Computed values

## cubic La$_3$GaO (space group Pm$\bar{3}$m)
r2SCAN results
volume: 25.1 Å³/atom

## NaCaPt2Cd (space group Pmmn)
r2SCAN results
volume: 21.7 Å³/atom

## tetragonal In$_4$P$_3$As (space group P$\bar{4}$m2)
PBE results
volume: 27.1 Å³/atom

## orthorhombic Cs$_3$AuPb$_4$ (space group Pmmn)
r2SCAN results
volume: 45.7 Å³/atom

## Pu3B2 (space group Amm2)
PBE results
volume: 16.3 Å³/atom

## wurtzite GeC (space group P63mc), at 1.5 GPa
TPSS results
volume: 11.8 Å³/atom

## rhombohedral Cs$_3$Sb$_2$I$_6$Br$_3$ (space group R3m)
r2SCAN+rVV10 results
volume: 41.9 Å³/atom

## monoclinic MgCdSi$_2$P$_4$ (space group Pc)
r2SCAN results
volume: 21.1 Å³/atom

## cubic LiBa$_2$TcO$_6$ (space group Fm$\bar{3}$m)
vdW-DF-cx results
volume: 13.0 Å³/atom

## orthorhombic Tl$_2$AsF$_5$ (space group Fmm2)
r2SCAN+rVV10 results
volume: 18.4 Å³/atom

## rock-salt ZrC (space group Fm-3m), +3% biaxial strain in the (001) plane
PBEsol results
volume: 13.3 Å³/atom
experimental value: unstrained ZrC (Fm-3m): volume = 12.98 Å³/atom (298 K, diffraction)

## tetragonal Gd$_2$NF$_3$ (space group P$\bar{4}$m2)
r2SCAN results
volume: 14.4 Å³/atom

## wurtzite indium nitride (space group P6$_3$mc), at 15 gigapascals
PBEsol results
volume: 14.1 Å³/atom
experimental value: InN (P63mc) at ambient pressure: volume = 15.39 Å³/atom (diffraction)

## BaHg2Tl2 (space group P4/nmm)
PBEsol results
volume: 29.8 Å³/atom
experimental value: BaHg2Tl2 (P42/mnm): volume = 29.02 Å³/atom (293 K, diffraction)

## cubic thallium iodide (TlI) (space group Fm$\bar{3}$m)
PBE results
volume: 45.2 Å³/atom
experimental value: TlI (Pm-3m): volume = 36.99 Å³/atom (diffraction)

## orthorhombic RhSn$_2$ (space group Cmce)
r2SCAN results
volume: 20.5 Å³/atom
experimental value: RhSn2 (I4/mcm): volume = 19.25 Å³/atom (diffraction)

## trigonal zinc silicon nitride (ZnSiN$_2$) (space group P3m1), biaxial ε$_∥$ = +2%, (0001) plane
PBEsol+U results
volume: 10.5 Å³/atom

## cubic strontium fluoride
LDA results
volume: 15.2 Å³/atom
experimental value: volume = 16.26 Å³/atom (diffraction)

## tetragonal gadolinium sesquisulfide (Gd$_2$S$_3$) (space group I$\bar{4}$2d)
r2SCAN results
volume: 22.3 Å³/atom
experimental value: Gd2S3 (Pnma): volume = 22.06 Å³/atom (293 K, diffraction)

## triclinic PbMgSiO$_4$ (space group P1)
PBE results
volume: 15.9 Å³/atom

## tetragonal K$_5$AlSe$_4$ (space group P$\bar{4}$2m)
HSE06 results
volume: 33.1 Å³/atom

## hexagonal YbPtP (space group P$\bar{6}$m2)
r2SCAN results
volume: 19.1 Å³/atom

## cubic CdZn (space group Fd$\bar{3}$m)
LDA results
volume: 17.1 Å³/atom

## orthorhombic Sr$_3$SiO (space group Imma)
r2SCAN results
volume: 25.6 Å³/atom
experimental value: Sr3SiO (Pnma): volume = 25.54 Å³/atom (diffraction)

## rhombohedral TiNbCN (space group R3m)
PET-OMat-S (machine-learned potential) results
volume: 10.6 Å³/atom

## tetragonal Ga$_3$AlP$_4$ (space group P$\bar{4}$m2)
r2SCAN results
volume: 20.3 Å³/atom

## triclinic Ca$_2$BeSi$_3$N$_6$ (space group P1)
r2SCAN results
volume: 10.8 Å³/atom

## tetragonal Pt$_5$AlP (space group P4/mmm)
PET-OMAD-S (machine-learned potential) results
volume: 14.7 Å³/atom

## monoclinic NiRuSb$_2$ (space group P2$_1$/m)
r2SCAN+rVV10 results
volume: 17.7 Å³/atom

## Na2TlBi5 (space group I4/mmm)
r2SCAN results
volume: 30.0 Å³/atom

## VWN2 (space group Imm2)
PET-OMat-S (machine-learned potential) results
volume: 9.5 Å³/atom

## Au2ICl (space group Cmme)
r2SCAN+rVV10 results
volume: 28.2 Å³/atom